Q: What does r2SCAN give for CuPdCa2N (P4/mmm) (remark: metallic, and in good metals electrons carry most of the heat)?
A: The ratio of bulk to shear moduli (K/G) is 1.76, the longitudinal wave velocity is 5.37 km/s, the shear wave velocity is 3.05 km/s, the mean acoustic wave velocity is 3.40 km/s, the Debye temp. is 387 K and the κ_L,min is 0.94 W/(m K).

Task: estimate the r2SCAN result for Co2Zr3Sc2 (C2/m) (remark: metallic, and in good metals electrons carry most of the heat).
Answer: ratio of bulk to shear moduli (K/G) 2.11, longitudinal wave velocity 5.03 km/s, shear wave velocity 2.71 km/s, mean acoustic wave velocity 3.02 km/s, Debye temp. 333 K and κ_L,min 0.79 W/(m K)

Q: What does r²SCAN+rVV10 give for AlYSr2Te5 (Cmc2_1)?
A: The ratio of bulk to shear moduli (K/G) is 1.82, the longitudinal wave velocity is 3.44 km/s, the shear wave velocity is 1.94 km/s, the mean acoustic wave velocity is 2.16 km/s, the Debye temp. is 200 K and the κ_L,min is 0.40 W/(m K).

Q: What does r2SCAN give for AlIrU (P-62m) (remark: metallic, and in good metals electrons carry most of the heat)?
A: The ratio of bulk to shear moduli (K/G) is 2.56, the longitudinal wave velocity is 4.07 km/s, the shear wave velocity is 2.06 km/s, the mean acoustic wave velocity is 2.31 km/s, the Debye temp. is 258 K and the κ_L,min is 0.64 W/(m K).

Task: estimate the r2SCAN result for ordered Mg0.75Hg0.25O (Cmmm).
Answer: ratio of bulk to shear moduli (K/G) 2.41, longitudinal wave velocity 6.05 km/s, shear wave velocity 3.13 km/s, mean acoustic wave velocity 3.50 km/s, Debye temp. 472 K and κ_L,min 1.4 W/(m K)

Q: What does r2SCAN give for Ga4NiGd (Cmcm) (remark: metallic, and in good metals electrons carry most of the heat)?
A: The ratio of bulk to shear moduli (K/G) is 1.80, the longitudinal wave velocity is 4.54 km/s, the shear wave velocity is 2.57 km/s, the mean acoustic wave velocity is 2.86 km/s, the Debye temp. is 331 K and the κ_L,min is 0.81 W/(m K).

Task: estimate the r2SCAN result for RuNb3Hf2 (P6_3/mmc) (remark: metallic, and in good metals electrons carry most of the heat).
Answer: ratio of bulk to shear moduli (K/G) 2.65, longitudinal wave velocity 4.91 km/s, shear wave velocity 2.46 km/s, mean acoustic wave velocity 2.76 km/s, Debye temp. 308 K and κ_L,min 0.77 W/(m K)

Task: estimate the r2SCAN result for rutile tin(IV) oxide (P4_2/mnm).
Answer: ratio of bulk to shear moduli (K/G) 2.11, longitudinal wave velocity 7.00 km/s, shear wave velocity 3.78 km/s, mean acoustic wave velocity 4.22 km/s, Debye temp. 547 K and κ_L,min 1.5 W/(m K)
As measured, it has a longitudinal speed of sound of 6.95 km/s (cassiterite), a transverse speed of sound of 3.84 km/s (rutile), a mean speed of sound of 4.252 km/s (single crystal, Voigt-Reuss-Hill average of ultrasonic elastic constants) and a Debye temperature of 555 K (single crystal, from elastic constants, from ultrasonic elastic constants).

Task: estimate the r2SCAN result for Ca3P3N7 (P2/c).
Answer: ratio of bulk to shear moduli (K/G) 2.10, longitudinal wave velocity 7.34 km/s, shear wave velocity 3.96 km/s, mean acoustic wave velocity 4.42 km/s, Debye temp. 570 K and κ_L,min 1.6 W/(m K)

Q: What does r²SCAN+rVV10 give for Ga2MnTeSe3 (P1)?
A: The ratio of bulk to shear moduli (K/G) is 1.91, the longitudinal wave velocity is 3.63 km/s, the shear wave velocity is 2.01 km/s, the mean acoustic wave velocity is 2.24 km/s, the Debye temp. is 225 K and the κ_L,min is 0.48 W/(m K).

Q: What does r2SCAN give for Al5Fe (I4/mcm) (remark: metallic, and in good metals electrons carry most of the heat)?
A: The ratio of bulk to shear moduli (K/G) is 1.79, the longitudinal wave velocity is 7.05 km/s, the shear wave velocity is 3.99 km/s, the mean acoustic wave velocity is 4.43 km/s, the Debye temp. is 527 K and the κ_L,min is 1.3 W/(m K).

Q: What does r²SCAN+U give for Ni2Sc2O7 (Fd-3m)?
A: The ratio of bulk to shear moduli (K/G) is 1.67, the longitudinal wave velocity is 9.12 km/s, the shear wave velocity is 5.26 km/s, the mean acoustic wave velocity is 5.84 km/s, the Debye temp. is 818 K and the κ_L,min is 2.4 W/(m K).

Q: What does r2SCAN give for CrAg2F8 (P-1)?
A: The ratio of bulk to shear moduli (K/G) is 3.46, the longitudinal wave velocity is 4.25 km/s, the shear wave velocity is 1.94 km/s, the mean acoustic wave velocity is 2.19 km/s, the Debye temp. is 279 K and the κ_L,min is 0.83 W/(m K).

Task: estimate the r2SCAN result for Zn6Ni5Mn (Immm) (remark: metallic, and in good metals electrons carry most of the heat).
Answer: ratio of bulk to shear moduli (K/G) 2.54, longitudinal wave velocity 5.22 km/s, shear wave velocity 2.65 km/s, mean acoustic wave velocity 2.97 km/s, Debye temp. 387 K and κ_L,min 1.1 W/(m K)

Q: What does r²SCAN+rVV10 give for IrY2Te (R3m) (remark: metallic, and in good metals electrons carry most of the heat)?
A: The ratio of bulk to shear moduli (K/G) is 2.28, the longitudinal wave velocity is 4.00 km/s, the shear wave velocity is 2.10 km/s, the mean acoustic wave velocity is 2.35 km/s, the Debye temp. is 235 K and the κ_L,min is 0.52 W/(m K).

Task: estimate the r2SCAN result for Ni5As (C2/m) (remark: metallic, and in good metals electrons carry most of the heat).
Answer: ratio of bulk to shear moduli (K/G) 3.06, longitudinal wave velocity 5.50 km/s, shear wave velocity 2.63 km/s, mean acoustic wave velocity 2.95 km/s, Debye temp. 396 K and κ_L,min 1.2 W/(m K)

Q: What does r2SCAN give for Zn2Pd2Sr3P4 (P-3m1) (remark: metallic, and in good metals electrons carry most of the heat)?
A: The ratio of bulk to shear moduli (K/G) is 1.88, the longitudinal wave velocity is 5.04 km/s, the shear wave velocity is 2.81 km/s, the mean acoustic wave velocity is 3.13 km/s, the Debye temp. is 336 K and the κ_L,min is 0.77 W/(m K).

Task: estimate the r2SCAN result for Lu2GeO5 (C2/c).
Answer: ratio of bulk to shear moduli (K/G) 1.61, longitudinal wave velocity 4.56 km/s, shear wave velocity 2.66 km/s, mean acoustic wave velocity 2.95 km/s, Debye temp. 369 K and κ_L,min 0.97 W/(m K)

Task: estimate the r2SCAN result for ordered Ga0.375Al0.625 (Fmmm) (remark: metallic, and in good metals electrons carry most of the heat).
Answer: ratio of bulk to shear moduli (K/G) 4.13, longitudinal wave velocity 4.88 km/s, shear wave velocity 2.09 km/s, mean acoustic wave velocity 2.36 km/s, Debye temp. 277 K and κ_L,min 0.78 W/(m K)

Task: estimate the r2SCAN result for LaMg9Al3 (C2/m) (remark: metallic, and in good metals electrons carry most of the heat).
Answer: ratio of bulk to shear moduli (K/G) 1.41, longitudinal wave velocity 6.13 km/s, shear wave velocity 3.70 km/s, mean acoustic wave velocity 4.09 km/s, Debye temp. 434 K and κ_L,min 0.96 W/(m K)

Task: estimate the r²SCAN+U result for KNaV4O9·2H2O (C2/c).
Answer: ratio of bulk to shear moduli (K/G) 2.07, longitudinal wave velocity 5.39 km/s, shear wave velocity 2.92 km/s, mean acoustic wave velocity 3.26 km/s, Debye temp. 416 K and κ_L,min 1.1 W/(m K)

Q: What does r2SCAN give for Ga3Pt5 (Cmmm) (remark: metallic, and in good metals electrons carry most of the heat)?
A: The ratio of bulk to shear moduli (K/G) is 4.08, the longitudinal wave velocity is 4.12 km/s, the shear wave velocity is 1.77 km/s, the mean acoustic wave velocity is 2.00 km/s, the Debye temp. is 243 K and the κ_L,min is 0.71 W/(m K).

Q: What does r2SCAN give for AgBaSi2 (Cmcm) (remark: metallic, and in good metals electrons carry most of the heat)?
A: The ratio of bulk to shear moduli (K/G) is 1.56, the longitudinal wave velocity is 4.57 km/s, the shear wave velocity is 2.69 km/s, the mean acoustic wave velocity is 2.98 km/s, the Debye temp. is 310 K and the κ_L,min is 0.68 W/(m K).

Q: What does r2SCAN give for Co2As (P-62m) (remark: metallic, and in good metals electrons carry most of the heat)?
A: The ratio of bulk to shear moduli (K/G) is 2.67, the longitudinal wave velocity is 5.33 km/s, the shear wave velocity is 2.66 km/s, the mean acoustic wave velocity is 2.99 km/s, the Debye temp. is 387 K and the κ_L,min is 1.1 W/(m K).